| Crystal | Space group | System | experiment | Functional | Remark | Result |
|---|---|---|---|---|---|---|
| Pb2Sn2S3Se | R-3m | - | - | PET-OMAD-S (machine-learned potential) | - | elastic stiffness coefficient c44 45.68 GPa; ν (Hill average) 0.299; v_L (polycrystal) 3.551 km/s; v_t (polycrystal) 1.901 km/s; Debye temperature from elastic wave velocities 215.2 K |
| tetragonal Pd₃NiAu₂ | P4/mmm | - | - | EAM (force field) | - | elastic stiffness coefficient c44 61.00 GPa; ν (Hill average) 0.393; v_L (polycrystal) 3.949 km/s; v_t (polycrystal) 1.661 km/s; Debye temperature from elastic wave velocities 226.8 K |
| tetragonal ZrGaAl | P4/nmm | - | - | MACE-MPA-0 (machine-learned potential) | - | elastic stiffness coefficient c44 43.15 GPa; ν (Hill average) 0.252; v_L (polycrystal) 5.721 km/s; v_t (polycrystal) 3.296 km/s; Debye temperature from elastic wave velocities 416.5 K |
| hexagonal Rh₄Co₅Ni | P6̄m2 | - | - | PET-OMat-S (machine-learned potential) | - | elastic stiffness coefficient c44 81.73 GPa; ν (Hill average) 0.284; v_L (polycrystal) 5.703 km/s; v_t (polycrystal) 3.132 km/s; Debye temperature from elastic wave velocities 449.4 K |
| tetragonal HgZnSeTe | P4̄m2 | - | - | Stillinger-Weber (force field) | - | elastic stiffness coefficient c44 20.66 GPa; ν (Hill average) 0.345; v_L (polycrystal) 3.250 km/s; v_t (polycrystal) 1.579 km/s; Debye temperature from elastic wave velocities 174.0 K |
| tetragonal Ca₂CuSnN | P4/mmm | - | - | MACE-MPA-0 (machine-learned potential) | - | elastic stiffness coefficient c44 34.59 GPa; ν (Hill average) 0.260; v_L (polycrystal) 4.433 km/s; v_t (polycrystal) 2.525 km/s; Debye temperature from elastic wave velocities 305.0 K |
| trigonal ZrSiC₂ | P3m1 | - | - | PET-OMAD-S (machine-learned potential) | - | elastic stiffness coefficient c44 31.02 GPa; ν (Hill average) 0.348; v_L (polycrystal) 7.126 km/s; v_t (polycrystal) 3.444 km/s; Debye temperature from elastic wave velocities 487.4 K |
| Zn7S2Te5 | R3m | - | - | Stillinger-Weber (force field) | - | elastic stiffness coefficient c44 24.76 GPa; ν (Hill average) 0.329; v_L (polycrystal) 4.723 km/s; v_t (polycrystal) 2.385 km/s; Debye temperature from elastic wave velocities 269.2 K |
| trigonal Cd₃Zn₃SSe₅ | P3m1 | - | - | PET-OMat-S+D3(BJ) (machine-learned potential) | - | elastic stiffness coefficient c44 16.13 GPa; ν (Hill average) 0.348; v_L (polycrystal) 3.896 km/s; v_t (polycrystal) 1.882 km/s; Debye temperature from elastic wave velocities 215.3 K |
| trigonal CoNi₃PtGe | P3m1 | - | - | MACE-MPA-0 (machine-learned potential) | - | elastic stiffness coefficient c44 27.48 GPa; ν (Hill average) 0.394; v_L (polycrystal) 4.765 km/s; v_t (polycrystal) 1.991 km/s; Debye temperature from elastic wave velocities 290.9 K |
| LaNiN | P42/mmc | - | - | MACE-MPA-0 (machine-learned potential) | - | elastic stiffness coefficient c44 26.55 GPa; ν (Hill average) 0.346; v_L (polycrystal) 4.783 km/s; v_t (polycrystal) 2.323 km/s; Debye temperature from elastic wave velocities 304.4 K |
| bcc Li | - | - | C44 = 9.6 GPa (single crystal) | LAK | from a calculation that gave no moduli | elastic stiffness coefficient c44 11.2 GPa; elastic stiffness coefficient c66 11.2 GPa |
| tetragonal Fe₆GaMg | P4/mmm | - | - | SevenNet-0 (machine-learned potential) | - | elastic stiffness coefficient c44 68.32 GPa; ν (Hill average) 0.370 |
| tetragonal LaLiOSe | P4/nmm | - | - | SevenNet-l3i5 (machine-learned potential) | - | elastic stiffness coefficient c44 25.19 GPa; ν (Hill average) 0.275; v_L (polycrystal) 4.280 km/s; v_t (polycrystal) 2.385 km/s; Debye temperature from elastic wave velocities 295.1 K |
| trigonal Ca₂ZnS₃ | P3̄m1 | - | - | BLYP | - | elastic stiffness coefficient c44 11.13 GPa |
| tetragonal KAgPo | P4/nmm | - | - | PET-MAD-S 1.6 (machine-learned potential) | - | elastic stiffness coefficient c44 7.28 GPa; ν (Hill average) 0.316; v_L (polycrystal) 2.464 km/s; v_t (polycrystal) 1.278 km/s; Debye temperature from elastic wave velocities 133.5 K |
| AuPb | P63/mmc | on the lattice of AuSn | - | PET-OMat-S (machine-learned potential) | - | elastic stiffness coefficient c44 29.05 GPa; ν (Hill average) 0.430 |
| Hf3TiCN3 | P4/mmm | - | - | MACE-MPA-0 (machine-learned potential) | - | elastic stiffness coefficient c44 135.7 GPa; ν (Hill average) 0.264; v_L (polycrystal) 6.457 km/s; v_t (polycrystal) 3.659 km/s; Debye temperature from elastic wave velocities 538.6 K |
| tetragonal Y₂ScInN₄ | P4/mmm | - | - | PET-MAD-S 1.6 (machine-learned potential) | - | elastic stiffness coefficient c44 126.0 GPa; ν (Hill average) 0.208; v_L (polycrystal) 7.380 km/s; v_t (polycrystal) 4.481 km/s; Debye temperature from elastic wave velocities 620.0 K |
| NbPt6Zn | P4/mmm | - | - | SevenNet-0 (machine-learned potential) | - | elastic stiffness coefficient c44 56.85 GPa; ν (Hill average) 0.398; v_L (polycrystal) 4.029 km/s; v_t (polycrystal) 1.662 km/s; Debye temperature from elastic wave velocities 223.5 K |
| tetragonal MgMoIr₂ | P4/mmm | - | - | PET-MAD-S 1.6 (machine-learned potential) | - | elastic stiffness coefficient c44 139.2 GPa; ν (Hill average) 0.271; v_L (polycrystal) 4.404 km/s; v_t (polycrystal) 2.469 km/s; Debye temperature from elastic wave velocities 332.8 K |